compound; symmetry; system; observed; method; remark; result
monoclinic alumina; C2/m, No. 12; -; Al2O3 (corundum, R-3c): bulk modulus 250 GPa; r2SCAN; -; B0 215 GPa
a-Al0.84La0.08Si0.08O1.54; -; -; -; r2SCAN+rVV10; "a learned potential made the glass; this method failed its lab check; its conductivities tend to be low"; "κAF at 300 K 1.26 W m-1 K-1; thermal diffusivity D at T = 300 K 0.533 mm²/s"
monoclinic Na2Ni2B12O21; C2/c, No. 15; -; -; r2SCAN+U; -; elastic constant C46 6.6 GPa
Rb2TcO4; Pnma; -; -; r2SCAN; -; CBM effective mass 6.10 m_0
rhombohedral CoBO3; R-3c, No. 167; F at the O position; -; HSE06; -; "transition level ε(+1/0) measured from the VBM 1.05 eV; transition level ε(+1/0) measured down from the CBM 2.22 eV"
Ti6InSb; Pm-3; -; -; r2SCAN; -; "intraband plasma frequency 2.76 eV; Fermi velocity vF (rms) 2.85 ×10⁵ m/s; ρλ 19.4 ×10⁻¹⁶ Ω m²; spin polarization of the current 18 %"
trigonal RbLuMo2O8; P-3m1, No. 164; -; -; r2SCAN; -; "density of states effective mass for electrons 2.9 m_0; effective density of states in the conduction band at 300 K 1.2e+20 cm^-3; gap to the next-higher conduction band 0.00 eV; hole effective mass 9.4 m_0; mh* (DOS) 17 m_0; valence-band effective DOS at 300 K 1.7e+21 cm^-3"
PbFe2Cl6; C2/c; -; -; r2SCAN+U+rVV10; -; "Pb 6s orbital occupancy per atom 2.0; lead 6s band centre (filled states only, valence band top at zero) -6.67 eV; Pb 6p orbital occupancy per atom 1.2; Fe 3d orbital occupancy per atom 6.2; iron 3d band centre (filled states only, valence band top at zero) -3.58 eV; Cl 3p orbital occupancy per atom 5.6"
La4YAg5; P4/mmm; -; -; r2SCAN; -; "lightness (L*) 75; CIE a* -2; color parameter b* 2; CIELAB chroma 3"
tetragonal Fe7Zn; I4/mmm, No. 139; -; -; r2SCAN; -; Fermi-level density of states 0.64 per eV per atom
cubic germanium disulfide; Pa-3, No. 205; -; GeS2 (P21/c): formation enthalpy -125 kJ/mol (at 298 K, by fluorine bomb calorimetry); r2SCAN; doubtful: it includes the strain energy of another functional's geometry; formation energy 0.1 eV atom⁻¹
trigonal Cd5Te4Se; P3m1, No. 156; -; -; r2SCAN+rVV10; -; "lightest principal electron mass 0.13 m_0; largest principal value of the conduction-band effective mass tensor 0.18 m_0; splitting between the lowest and next conduction bands at the conduction band minimum 0.66 eV; minimum energy separation to the next conduction band for states near the CBM 0.47 eV; magnitude of the exchange splitting of the conduction band edge 0.00 eV; hole effective mass in the lightest direction 0.63 m_0"
PdH; Fm-3m; -; a = 4.085 Å (fcc); OFR2; -; a-axis length 4.081 Å
cubic AgZnCr4Se8; F-43m, No. 216; neutral vacant Se site, Wyckoff position 16e at (0.86, 0.86, 0.86), Se-rich limit; -; r2SCAN; -; "formation energy before relaxation 2.16 eV; change in total magnetization 1.1 Bohr magnetons"
hexagonal BaYSi4N7; P6_3mc, No. 186; -; -; r2SCAN; -; "one-dimensional r.m.s. amplitude of vibration of barium atoms at 0 K 0.034 Å; one-dimensional r.m.s. amplitude of vibration of yttrium atoms at 0 K 0.033 Å; one-dimensional r.m.s. amplitude of vibration of silicon atoms at 0 K 0.039 Å; one-dimensional r.m.s. amplitude of vibration of nitrogen atoms at 0 K 0.051 Å"
orthorhombic ZnSnAsP; I2_12_12_1, No. 24; conduction electrons; -; HSE06 + spin-orbit coupling; -; "900 K Seebeck coefficient when doped to 1e+18 carriers per cubic centimeter -385 μV/K; 900 K Seebeck coefficient when doped to 1e+19 carriers per cubic centimeter -229 μV/K; 900 K Seebeck coefficient when doped to 1e+20 carriers per cubic centimeter -182 μV/K"
hexagonal Sr3PtGa3Ge2; P-62m, No. 189; -; -; r2SCAN; -; "Ge 4s orbital occupancy per atom 1.6; band center ε_4s − EF of occupied Ge states -7.83 eV; Ge 4p orbital occupancy per atom 3.5; band center ε_4p − EF of occupied Ge states -1.56 eV"
tetragonal YSnSe; P4/nmm, No. 129; -; -; r2SCAN+rVV10; -; formation energy -1.4 eV atom⁻¹
wurtz-stannite copper zinc silicon sulfide; -; -; -; r2SCAN; -; "rms deviation of zinc atoms from their equilibrium positions along one axis at 0 K 4.8 pm; rms deviation of zinc atoms from their equilibrium positions along one axis at 300 K 10.3 pm"
rhombohedral Rb2LiAlF6; R-3m, No. 166; -; -; r2SCAN; -; "hull distance 0.0 meV atom⁻¹; cohesive energy of the solid 4.66 eV atom⁻¹; mass per unit volume 3.93 g/cm3"
tetragonal Eu2GaO3F; P4/nmm, No. 129; -; -; r2SCAN; -; "reflectance at 450 nm 10 %; reflectance at 550 nm 16 %; reflectance at 633 nm 18 %; reflectance at 650 nm 18 %"
Rb4MgF6; R-3c; -; -; r2SCAN; -; B0 31 GPa
trigonal HfPtS4; P-3m1, No. 164; -; -; SevenNet-0+D3(BJ) (machine-learned potential); -; lowest ω_opt(Γ) (< 0 if imaginary) 27.90 1/cm
K3SbO4; P2/c; -; -; r2SCAN; -; "density of states effective mass for electrons 0.43 m_0; effective density of states in the conduction band at 300 K 7e+18 cm^-3; gap to the next-higher conduction band 2.19 eV; hole effective mass 7.3 m_0; mh* (DOS) 9.3 m_0; valence-band effective DOS at 300 K 7.1e+20 cm^-3"